{"formula": "ScSe₅", "sg": "Cmcm", "xc": "r2SCAN+rVV10", "elastic constant (C11) [GPa]": 106, "elastic constant (C12) [GPa]": 7.0, "elastic constant (C13) [GPa]": 25.2, "elastic constant (C22) [GPa]": 35.0, "elastic constant (C23) [GPa]": 8.3, "elastic constant (C33) [GPa]": 70.6}
{"formula": "MgMn(SeO4)2", "sg": "I-4m2", "xc": "r2SCAN+U", "bulk modulus [GPa]": 94}
{"formula": "YAg2ScS4", "sg": "P2/m", "xc": "DFT (r2SCAN)", "calculated least direct gap [eV]": 1.80}
{"formula": "CeTl₂GeSe₄", "sg": "P2/m", "xc": "r2SCAN+rVV10", "energy above hull [meV/atom]": 74, "cohesive energy [eV/atom]": 3.90, "density [g/cm³]": 6.92, "formation energy with spin-orbit coupling [eV/atom]": -0.882}
{"formula": "RuCa₂O₄", "sg": "Cmce", "xc": "DFT (r2SCAN)", "density of states within about 0.4 eV of the Fermi level [states/eV per atom]": 0.220, "spin polarisation near the Fermi level [%]": -80.49, "largest spin moment on one atom [μB]": 1.452, "experimental value": "RuCa2O4 (Pbca): ordered moment 1.3 μB (for Ru, by neutron diffraction, on a powder)"}
{"formula": "ZnMg₂Te₃", "sg": "Cc", "xc": "HSEsol", "calculated band gap [eV]": 2.86}
{"formula": "bcc Mo(110) grown on zircon-type HfSiO₄(110)", "xc": "r2SCAN+rVV10", "shortest distance across [Å]": 2.10, "interface dipole [eV]": 0.126}
{"formula": "W₄Ta", "sg": "I4/m", "xc": "DFT (r2SCAN)", "absorption of a small sphere in water (400 to 700 nm) [μm²/μm³]": 12, "absorption of a small sphere in water (700 to 1350 nm) [μm²/μm³]": 4.5}
{"formula": "NaH₄PO₈S", "sg": "P2₁", "xc": "r2SCAN+rVV10", "shear modulus [GPa]": 14.7, "Young's modulus [GPa]": 38.0, "Poisson ratio": 0.29, "density [g/cm³]": 2.36, "hydrostatic bulk modulus [GPa]": 29.1, "universal anisotropy index": 1.7}
{"formula": "Mn5Pt6Cu", "sg": "Immm", "xc": "DFT (r2SCAN)", "states at the Fermi level per eV per atom of its element (Mn 3d)": 0.093, "states at the Fermi level per eV per atom of its element (Pt 5d)": 0.15, "states at the Fermi level per eV per atom of its element (Cu 3d)": 0.083}
{"formula": "delafossite AlAuO₂", "sg": "R3̄m", "xc": "DFT (r2SCAN)", "calculated band gap [eV]": 0.96}
{"formula": "TiHfCAs", "sg": "P6₃mc", "xc": "DFT (r2SCAN)", "interband ε2 (3 eV)": 14, "interband ε2 (5 eV)": 11}